DFT results

Task: estimate the DFT (r2SCAN) result for CaHfS3 (space group Pnma).
Answer: C<sub>44</sub> 30.4 GPa, C<sub>55</sub> 52.7 GPa and C<sub>66</sub> 49.0 GPa

Task: estimate the a dielectric-dependent hybrid + SOC result for BaSn0.75Ge0.25O3/SrZrO3 on SrZrO3(001) (remark: this method failed a lab check: barrier for electrons).
Answer: E<sub>c</sub>(second layer) - E<sub>c</sub>(first layer) 3.328 eV

Q: What does r2SCAN+rVV10 with HSE06 band edges give for V<sub>Te</sub> in BaCuSeTe<sub>2</sub>Y (space group Cmcm, No. 63) (in the growth that favours it most) (remark: further charges may be stable)?
A: The defect formation energy with E<sub>F</sub> halfway between the VBM and CBM is 2.85 eV.

Task: estimate the DFT (r2SCAN) result for LiAgF2 (space group C2/m).
Answer: Li-site V<sub>zz</sub> 0.03 ×10²¹ V/m², EFG asymmetry parameter η at the Li site 0.76, abs(C<sub>Q</sub>) for Li 0.029 MHz, frequency of the uppermost Li NQR line 0.016 MHz, Ag-site V<sub>zz</sub> -14.2 ×10²¹ V/m² and EFG asymmetry parameter η at the Ag site 0.30

Task: estimate the DFT (r2SCAN) result for ZrTiVMn3 (space group R3m).
Answer: net spin moment 0.63 μB per atom

Q: What does r2SCAN+rVV10 give for AsI<sub>3</sub>Na (space group C2/m, No. 12)?
A: The closest As–As contact distance is 2.48 Å, the distance between the nearest arsenic and iodine atoms is 2.59 Å and the distance between the nearest sodium and iodine atoms is 3.12 Å.

Task: estimate the DFT (r2SCAN) result for Au<sub>2</sub>BaCaMg (space group I-4m2, No. 119).
Answer: optical dielectric constant (real part, 633 nm) -8.8 and optical dielectric constant (imaginary part, 633 nm) 13

Q: What does DFT (r2SCAN) give for AgIn5Se8 (space group P-42m)?
A: The V/N is 29.1 A^3/atom.
Experiment gives it a volume of 27.86 Å³/atom (diffraction).

Task: estimate the DFT (r2SCAN) result for As<sub>4</sub>La<sub>2</sub>NiRh<sub>3</sub> (space group P-4m2, No. 115).
Answer: plasma frequency ω<sub>p</sub> 3.37 eV, root-mean-square Fermi velocity 3.61 ×10⁵ m/s, ρ·λ 16.6 ×10⁻¹⁶ Ω m², lowest plasma frequency ω<sub>p</sub> 2.11 eV, maximum plasma frequency 3.85 eV and resistivity × MFP along the best axis 13.1 ×10⁻¹⁶ Ω m²

Q: What does DFT (r2SCAN) give for CoHoSn (space group Pnma, No. 62)?
A: The density of states at the Fermi level is 0.52 per eV per atom.

Task: estimate the DFT (r2SCAN) result for Mo<sub>3</sub>V<sub>5</sub> (space group P4/mmm, No. 123).
Answer: density of states at the Fermi level 1.05 per eV per atom

Task: estimate the DFT (r2SCAN) result for Al2CrS4 (space group P-1).
Answer: average chromium spin moment with its induced spin polarisation included 3.95 μB

Task: estimate the DFT (r2SCAN) result for Cu<sub>4</sub>Ti (space group I4/m, No. 87).
Answer: B<sub>0</sub> 160 GPa

Q: What does DFT (r2SCAN) give for Ca<sub>2</sub>GePd<sub>2</sub>(100) (space group Fdd2, No. 43) (CaPd-terminated, with CaPd beneath and, on the other side, Ge-terminated, with CaPd beneath)?
A: The average surface energy is 1.06 J/m2 and the mean direction-averaged surface stress (tensile positive) is 1.2 N/m.

Task: estimate the DFT (r2SCAN) result for SiSn<sub>2</sub> (space group Imma, No. 74).
Answer: DOS near E<sub>F</sub> (about ±0.2 eV) 0.079 states/eV per atom

Task: estimate the DFT (r2SCAN) result for quaternary Heusler CoMnRhSn (space group F-43m, No. 216).
Answer: computed band gap 0.00 eV

Task: estimate the optB88-vdW result for C15 Mo<sub>2</sub>Zr (space group Fd-3m, No. 227).
Answer: V/N 18.3 A^3/atom
As measured, it has a volume of 18.15 Å³/atom (diffraction).

Task: estimate the MACE-MPA-0 (machine-learned potential) result for Ni<sub>7</sub>Zn (space group Fm-3m, No. 225) (remark: without LO-TO splitting).
Answer: ω<sub>max</sub>(Γ) 283 1/cm

Q: What does r2SCAN+D3(BJ) give for BiSSbSe<sub>2</sub> (space group Cm, No. 8)?
A: The hole effective mass (harmonic mean over directions) is 0.485 m_0 and the ω<sub>max</sub>(Γ) of the simulation cell is 249.2 1/cm.

Q: What does DFT (r2SCAN) give for Ni<sub>5</sub>Te<sub>4</sub> (space group I4/m, No. 87)?
A: The B<sub>0</sub> is 72 GPa.

Task: estimate the r2SCAN + SOC result for scolecite (CaAl<sub>2</sub>Si<sub>3</sub>O<sub>10</sub>·3H<sub>2</sub>O).
Answer: spin splitting ΔE<sub>VB</sub> 0.00 meV and SOC-induced conduction-band spin splitting 0.00 meV

Task: estimate the DFT (r2SCAN) result for RhSn<sub>3</sub>Sr (space group I4mm, No. 107).
Answer: shear modulus G 25.3 GPa, Young's modulus of elasticity 67.9 GPa, Poisson ratio 0.34, density ρ 7.07 g/cm3, modulus of hydrostatic compression 70.3 GPa and Ranganathan–Ostoja-Starzewski anisotropy index 0.12

Q: What does DFT (r2SCAN) give for Al<sub>3</sub>Mg<sub>2</sub>Pt<sub>2</sub> (space group C2/m, No. 12)?
A: The ratio of absorption cross-section to particle volume for a small sphere suspended in water at wavelengths of 400 to 700 nm is 18 μm²/μm³ and the ratio of absorption cross-section to particle volume for a small sphere suspended in water at wavelengths of 700 to 1350 nm is 5.8 μm²/μm³.

Q: What does hybrid DFT (HSE06) give for the V<sub>Te</sub>–Cl<sub>Te</sub> complex in sphalerite TeZn (remark: the host may rearrange around Cl_Te–v_Te(+1); v_Te can rearrange into a lower defect)?
A: The pairing energy for (Cl<sub>Te</sub>–V<sub>Te</sub>)[+] formed from Cl<sub>Te</sub>[+] + V<sub>Te</sub>[0] (isolated defects minus complex) is 0.47 eV.